AgZn7 (space group Fm-3m, No. 225) | r2SCAN, harmonic, at constant volume | constant-volume heat capacity at 298 K (r2SCAN, harmonic approximation) 193.6 J/(mol K)
Y2Hf3N6 (space group C2/m, No. 12) | r2SCAN, harmonic, at constant volume | constant-volume heat capacity at 298 K (r2SCAN, harmonic approximation) 214 J/(mol K)
BaMgTe2 (space group Pnma, No. 62) | r2SCAN+rVV10, harmonic, at constant volume | constant-volume heat capacity at 298 K (r2SCAN, harmonic approximation) 96.8 J/(mol K)
CoSi (space group P21/c) | r2SCAN, harmonic, at constant volume | constant-volume heat capacity at 298 K (r2SCAN, harmonic approximation) 41.8 J/(mol K) [experimental value: CoSi (P213): heat capacity = 10.6 cal/(mol K) (293 K)]
ε-TiH2 (space group I4/mmm) | r2SCAN, harmonic, at constant volume | constant-volume heat capacity at 298 K (r2SCAN, harmonic approximation) 26.7 J/(mol K) [experimental value: heat capacity = 30.12 J/(mol K) (295 K, quoted literature value)]
Ba4MnRh4Cu (space group P2/m, No. 10) | r2SCAN+rVV10, harmonic, at constant volume | constant-volume heat capacity at 298 K (r2SCAN, harmonic approximation) 242 J/(mol K)
RbSn3As3 (space group Pnma, No. 62) | r2SCAN+rVV10, harmonic, at constant volume | constant-volume heat capacity at 298 K (r2SCAN, harmonic approximation) 168.0 J/(mol K)
TaZn5 (space group Cmmm), element: Zn | r2SCAN, harmonic, at constant volume | constant-volume heat capacity at 298 K (r2SCAN, harmonic approximation) 143.4 J/(mol K)
IrOs2Te6 (space group Pbca) | r2SCAN, harmonic, at constant volume | constant-volume heat capacity at 298 K (r2SCAN, harmonic approximation) 214.2 J/(mol K)
antiperovskite Mn3ZnN (space group Pm-3m, No. 221) | r2SCAN, harmonic, at constant volume | constant-volume heat capacity at 298 K (r2SCAN, harmonic approximation) 107.0 J/(mol K)
ScF3 (space group P6_322, No. 182) | r2SCAN, harmonic, at constant volume | constant-volume heat capacity at 298 K (r2SCAN, harmonic approximation) 82.8 J/(mol K) [experimental value: ScF3 (Pm-3m): heat capacity = 84.8 J/(mol K)]
NbGe (space group Pnma, No. 62) | r2SCAN, harmonic, at constant volume | constant-volume heat capacity at 298 K (r2SCAN, harmonic approximation) 47.2 J/(mol K)